Computed values

Task: estimate the r2SCAN result for Ag2CdGeSe2Te2 in Fmm2, #42.
Answer: lowest optical phonon frequency at Γ (imaginary shown as negative) 22.24 cm-1

Q: What does perturbation theory (r2SCAN) give for Pt2SnSiSe2 in R3 (temperature: 900, bands: hse06, carriers: holes, doping: 19)?
A: The ε_∞ used in AMSET is 19.1.

Task: estimate the r2SCAN result for Ag2H2P2O7 in Fddd.
Answer: volume per atom 11.5 Å^3/atom
In experiments on it, the volume is 11.62 Å³/atom (diffraction).

Q: What does r2SCAN+rVV10 give for GaSnSe2 in I4/mcm, #140?
A: The C11 is 68.3 GPa, the C12 is 32.4 GPa, the C13 is 18.0 GPa, the C33 is 89.2 GPa, the C44 is 10.9 GPa and the C66 is 8.2 GPa.

Q: What does r2SCAN give for BaAgTeF in P4/nmm, #129?
A: The crystallographic density D_x is 6.48 g/cc, the energy relative to competing phases is -46 meV atom⁻¹ and the cohesive energy of the solid is 4.21 eV per atom.

Task: estimate the r2SCAN result for O'3-sodium nickel oxide in C2/m, #12.
Answer: volume per atom 9.7 Å^3/atom
In the lab, NaNiO2 (C2/m) shows a volume of 9.98 Å³/atom (diffraction).

Q: What does PBEsol give for a neutral Ac interstitial in NaAcTe2 in R-3m (28-atom cell, from the pure elements) (remark: doubtful: a label or description may not fit the structure that was computed)?
A: The formation enthalpy is 0.50 eV.

Q: What does r2SCAN give for TlCoNbSe3 in P21/m?
A: The principal component of the electric field gradient at the thallium site is 9.97 ×10²¹ V/m², the quadrupole asymmetry parameter for thallium is 0.80, the principal component of the electric field gradient at the cobalt site is 5.01 ×10²¹ V/m², the quadrupole asymmetry parameter for cobalt is 0.86, the magnitude of e²qQ/h at the Co site is 50.9 MHz and the Co NQR frequency ν_NQR (highest line) is 10.0 MHz.

Q: What does r2SCAN+rVV10 give for Te2SO7 in Pmn21, #31?
A: The per-axis rms displacement of Te atoms from equilibrium at 298 K is 0.087 angstrom, the per-axis rms displacement of S atoms from equilibrium at 298 K is 0.095 angstrom and the per-axis rms displacement of O atoms from equilibrium at 298 K is 0.118 angstrom.

Task: estimate the r2SCAN result for YRuIrGa2 in I-4m2, #119.
Answer: principal component of the electric field gradient at the yttrium site -9.31 ×10²¹ V/m², quadrupole asymmetry parameter for yttrium 0.00, principal component of the electric field gradient at the ruthenium site 8.77 ×10²¹ V/m², quadrupole asymmetry parameter for ruthenium 0.00, magnitude of e²qQ/h at the Ru site 97.5 MHz and Ru NQR frequency ν_NQR (highest line) 29.3 MHz

Task: estimate the r2SCAN+U shifted to the HSE06 gap result for SrCoOsO6 in P312, #149.
Answer: long-wavelength refractive index 2.50, high-frequency dielectric constant 6.25, optical constant n at 589 nm 2.94, birefringence in the long-wavelength limit 0.309, Δn at 589 nm 0.088 and absorption threshold for vertical transitions at α = 1 μm⁻¹ 1.76 eV

Q: What does r2SCAN give for ordered Ba1.5Ca1.5MoN4 in P212121, #19?
A: The CBM effective mass is 1.50 m_0.